BaH6Cl2O11 (P63/m, 40 atoms per cell, diffraction) | experimental | volume of the unit cell 443 Å³
BeAu (FeSi type (B20), P213, 8 atoms per cell) | experimental | volume of the unit cell 102 Å³
C3H3ON (Pca21, Z = 8, 100 K, diffraction) | experimental | volume of the unit cell 615 Å³
PrMg (Pm-3m, Z = 1, diffraction) | experimental | volume of the unit cell 59 Å³
La3Ge3Br2 (C2/m, Z = 4, diffraction) | experimental | volume of the unit cell 869 Å³
KAg5S3 (P-62c, 54 atoms per cell, 183 K, diffraction) | experimental | volume of the unit cell 1200 Å³
Ni2MnSb (L2_1, Fm-3m, Z = 4) | experimental | volume of the unit cell 216 Å³
NaSmS2 (R-3m, hexagonal axes, Z = 3, powder, diffraction) | experimental | volume of the unit cell 285 Å³